Computed values

Crystal & Space group & System & expt. & Theory & Result \\
\hline
K3ErSi2O7 & P6_3/mcm & - & volume = 15.31 Å³/atom (diffraction) & r2SCAN meta-GGA & V/N 15.2 Å3/atom \\
Zr4AgGa & I422 & - & - & DFT (PBEsol) & ρ0λ within the basal plane 23.39 10⁻¹⁶ Ω m²; ρ0 × λ (∥ c) 13.45 10⁻¹⁶ Ω m²; νH 0.371; polycrystalline longitudinal elastic wave velocity vl 4.619 km/s; transverse wave speed cT in a polycrystalline solid 2.093 km/s; Debye temperature ΘD from the average sound velocity 258.4 K \\
Hf2CoSi2 & C2/m & (010) surface, 7.7 Å film & - & HSE06 hybrid DFT & DOS near EF (about ±0.2 eV) 0.430 states/eV per atom \\
Ca14Si19 & R-3c & neutral calcium vacancy defect, Ca-rich growth, Wyckoff site 6b at x = 0, y = 0, z = 0 & - & r2SCAN meta-GGA & formation energy before geometry optimization 2.37 eV \\
GdAsS & Pnma & - & - & r2SCAN meta-GGA & Gd-site Vzz 3.75 ×10²¹ V/m²; asymmetry parameter η of the Gd EFG tensor 0.46; magnitude of e²qQ/h at the Gd site 115 MHz; frequency of the uppermost Gd NQR line 59.5 MHz; As-site Vzz -30.2 ×10²¹ V/m²; asymmetry parameter η of the As EFG tensor 0.22 \\
LiCoPdO4 & Imma & - & - & r²SCAN+U & electron band mass 0.83 m_e \\
ZnFe(O2)F5 & Imma & - & - & r²SCAN+U & Zn-site Vzz 14.8 ×10²¹ V/m²; asymmetry parameter η of the Zn EFG tensor 0.06; magnitude of e²qQ/h at the Zn site 43.7 MHz; frequency of the uppermost Zn NQR line 13.1 MHz; Fe-site Vzz 3.30 ×10²¹ V/m²; asymmetry parameter η of the Fe EFG tensor 0.12 \\
Rh2AgSi & P4/mmm & - & - & r2SCAN meta-GGA & V/N 14.1 Å3/atom \\